Simulation summary

Compound & Symmetry & Case & Theory & Remark & Result & measured \\
\hline
Nb2Ru & I4/mmm & - & DFT-r2SCAN & - & a-axis length 3.200 angstrom; cell length c 9.682 angstrom; density ρ 9.608 g/cc; mean nearest-neighbour distance 2.762 angstrom & - \\
LaPtGe3 & I4mm & +3% uniaxial strain along [001] & DFT-r2SCAN & - & a-axis length 4.498 angstrom; cell length c 10.15 angstrom; density ρ 8.923 g/cc; mean nearest-neighbour distance 2.653 angstrom; shortest Ge–neighbor distance in the first coordination shell 2.490 angstrom; longest Ge bond length in the first coordination shell 2.698 angstrom & - \\
ThCr2Si2-type As2BaPd2 & - & - & r2SCAN+rVV10 & - & a-axis length 4.486 angstrom; cell length c 10.396 angstrom & a = 4.486, c = 10.315 Å (high-temperature form, ThCr2Si2 type) \\
Cr2N4TiV & Pmmm & - & DFT-r2SCAN & - & a-axis length 2.961 angstrom; b 4.198 angstrom; cell length c 5.929 angstrom; density ρ 5.832 g/cc; mean nearest-neighbour distance 2.091 angstrom; shortest N–neighbor distance in the first coordination shell 2.083 angstrom & - \\
TiSnTe2Se2 & C2 & - & DFT-r2SCAN & - & a-axis length 8.756 angstrom; b 11.00 angstrom; cell length c 6.190 angstrom; density ρ 4.655 g/cc; mean nearest-neighbour distance 2.503 angstrom; Te–neighbour distance averaged over the 2 closest atoms 2.692 angstrom & - \\
ordered ZnS0.25Te0.75 & P3m1 & - & DFT-r2SCAN & - & a-axis length 4.198 angstrom; cell length c 13.77 angstrom; density ρ 5.343 g/cc; mean nearest-neighbour distance 2.527 angstrom & - \\
Mg5Se3Te3Zn & P3m1 & biaxial ε_∥ = -0.75%, (11-20) plane & DFT-HSE06 & - & a-axis length 4.338 angstrom; cell length c 21.11 angstrom; density ρ 3.865 g/cc; mean nearest-neighbour distance 2.595 angstrom; shortest Zn–neighbor distance in the first coordination shell 2.471 angstrom; longest Zn bond length in the first coordination shell 2.670 angstrom & - \\
Al4As4CdS & R3m & - & DFT-r2SCAN & - & a-axis length 4.028 angstrom; cell length c 49.66 angstrom; density ρ 3.941 g/cc; mean nearest-neighbour distance 2.432 angstrom; shortest Cd–neighbor distance in the first coordination shell 2.576 angstrom; longest Cd bond length in the first coordination shell 2.584 angstrom & - \\
AlAu2Hf & Fm-3m & - & AM05 & - & a-axis length 6.529 angstrom & a = 6.55 Å (Cu2AlMn type, from two-phase alloy of this nominal composition, X-ray powder diffraction) \\
MgVF6 & C2/m & +2% biaxial strain in the (100) plane & DFT-r2SCAN & - & a-axis length 17.14 angstrom; b 5.556 angstrom; cell length c 7.648 angstrom; density ρ 2.884 g/cc; mean nearest-neighbour distance 1.827 angstrom; shortest F–neighbor distance in the first coordination shell 1.758 angstrom & - \\
In2GaAlAs4 & P-4m2 & Sb substituting for As (next to 2 Ga and 2 In), 1 in 16 & DFT-r2SCAN & - & a-axis length 4.179 angstrom; cell length c 11.85 angstrom; mean dopant–neighbour distance over the 4 closest atoms 2.686 angstrom; relative variation of the volume per atom 1.449 % & - \\
gamma-Ni31Si12 & - & - & DFT-r2SCAN & - & a-axis length 6.596 angstrom; cell length c 12.156 angstrom & a = 6.671 Å (trigonal P321, diffraction) \\
AuNiSn4 & P4/mmm & - & DFT-r2SCAN & - & a-axis length 4.531 angstrom; cell length c 6.629 angstrom; density ρ 8.915 g/cc; mean nearest-neighbour distance 2.763 angstrom; Ni–neighbour distance averaged over the 8 closest atoms 2.741 angstrom & - \\
B2V3 & P4/mbm & biaxial ε_∥ = +0.8%, (001) plane & DFT-r2SCAN & - & a-axis length 5.752 angstrom; cell length c 2.996 angstrom; density ρ 5.845 g/cc; mean nearest-neighbour distance 2.094 angstrom; shortest B–neighbor distance in the first coordination shell 1.799 angstrom; longest B bond length in the first coordination shell 1.799 angstrom & unstrained B2V3 (P4/mbm): a = 5.746, c = 3.032 Å, density = 5.787 g/cm³ (X-ray density) \\
BiGeScTe4 & R3m & - & rev-vdW-DF2 & - & a-axis length 4.243 angstrom; cell length c 41.14 angstrom; density ρ 6.500 g/cc; mean nearest-neighbour distance 2.958 angstrom; average interlayer spacing 13.71 angstrom & - \\
Nb3Ru & Cmcm & biaxial ε_∥ = +2%, (001) plane & DFT-r2SCAN & - & a-axis length 6.582 angstrom; b 9.265 angstrom; cell length c 4.466 angstrom; density ρ 9.262 g/cc; mean nearest-neighbour distance 2.769 angstrom; shortest Nb–neighbor distance in the first coordination shell 2.764 angstrom & - \\
In5P2As3 & I-4m2 & +0.8% biaxial strain in the (110) plane & DFT-HSE06 & - & a-axis length 4.256 angstrom; cell length c 30.32 angstrom; density ρ 5.206 g/cc; mean nearest-neighbour distance 2.607 angstrom; shortest P–neighbor distance in the first coordination shell 2.578 angstrom; longest P bond length in the first coordination shell 2.579 angstrom & - \\
cementite (iron carbide) & - & - & r2SCANh & - & a-axis length 5.240 angstrom; b 6.456 angstrom; cell length c 4.729 angstrom & a = 5.088, b = 6.751, c = 4.52 Å (cementite, ferromagnetic, powder, 300 K, Pnma setting, energy-dispersive synchrotron XRD, on the paper's own axes) \\
CdI2-type manganese iodide & - & - & vdW-DF-cx & - & a-axis length 4.073 angstrom; cell length c 6.746 angstrom & a = 4.16, c = 6.82 Å (CdI2 type) \\
Fe2SiO4 & Pnma & - & r2SCAN0 & - & a-axis length 10.411 angstrom; b 6.057 angstrom; cell length c 4.801 angstrom & a = 10.46, b = 6.082, c = 4.815 Å (153 K, diffraction, on the paper's own axes) \\
D03 AlCu3 & - & Pd atom occupying an Al lattice site, with 25% palladium & DFT-r2SCAN & - & a-axis length 5.798 angstrom; mean dopant–neighbour distance over the 8 closest atoms 2.550 angstrom; relative variation of the volume per atom 0.817 % & - \\
BeCd7S6Se2 & P3m1 & - & DFT-HSE06 & - & a-axis length 4.120 angstrom; cell length c 27.14 angstrom; density ρ 4.771 g/cc; mean nearest-neighbour distance 2.485 angstrom; shortest Cd–neighbor distance in the first coordination shell 2.535 angstrom; longest Cd bond length in the first coordination shell 2.648 angstrom & - \\
As2Ga2In5P5 & Imm2 & - & DFT-r2SCAN & - & a-axis length 4.114 angstrom; b 4.121 angstrom; cell length c 41.00 angstrom; density ρ 4.865 g/cc; mean nearest-neighbour distance 2.504 angstrom & - \\
CaO5V2 & Pmmn & Cr atom occupying a vanadium lattice site, 1 in every 8 substituted & DFT-r2SCAN & not the ground state & a-axis length 3.538 angstrom; b 11.39 angstrom; cell length c 4.955 angstrom; mean separation between the doped site and its nearest neighbour (NN) 1.686 angstrom; relative variation of the volume per atom -0.119 % & - \\
cubic titanium tetrabromide & - & - & r2SCAN0 & - & a-axis length 11.495 angstrom & a = 11.27 Å (D1_1 (SnI4 type), diffraction) \\
TaW2MoP4 & P3m1 & - & DFT-r2SCAN & - & a-axis length 3.253 angstrom; cell length c 12.88 angstrom & - \\
ZnIn2GeO6 & R3 & - & DFT-PBEsol & - & a-axis length 5.287 angstrom; cell length c 13.93 angstrom; density ρ 6.853 g/cc; mean nearest-neighbour distance 1.972 angstrom & - \\
Hf3MoN3 & R3m & at p = 1.5 GPa & DFT-r2SCAN & - & a-axis length 3.121 angstrom; cell length c 31.46 angstrom; density ρ 12.64 g/cc; mean nearest-neighbour distance 2.206 angstrom; shortest Hf–neighbor distance in the first coordination shell 2.187 angstrom; longest Hf bond length in the first coordination shell 2.280 angstrom & - \\
MoGaO4 & I41md & - & DFT-r2SCAN & - & a-axis length 6.412 angstrom; cell length c 6.224 angstrom; density ρ 5.962 g/cc; mean nearest-neighbour distance 1.906 angstrom; Ga–neighbour distance averaged over the 6 closest atoms 1.975 angstrom & - \\
ZnGeAs2 (zinc germanium arsenide) & P-4m2 & Si atom occupying a Ge lattice site, 1 in every 8 substituted & DFT-r2SCAN & - & a-axis length 3.969 angstrom; cell length c 5.684 angstrom; mean dopant–neighbour distance over the 4 closest atoms 2.396 angstrom; relative variation of the volume per atom -0.618 % & - \\
GeZr2 & P4/nmm & - & DFT-r2SCAN & - & a-axis length 3.957 angstrom; cell length c 7.728 angstrom; density ρ 7.002 g/cc; mean nearest-neighbour distance 2.804 angstrom; Ge–neighbour distance averaged over the 9 closest atoms 2.881 angstrom & - \\
Tl2Cu2SnS4 & Ibam & - & DFT-PBE & - & a-axis length 5.313 angstrom; b 11.711 angstrom; cell length c 13.760 angstrom & a = 5.379, b = 11.268, c = 13.413 Å (175 K, diffraction, on the paper's own axes) \\